What is the ionization potential of Y? It is 6.22 eV.

The element Ge has an ionization potential of 7.90 eV.

What is the ionization potential of Ne? It is 21.56 eV.

Tables give the ionization potential of Ga as 6.00 eV.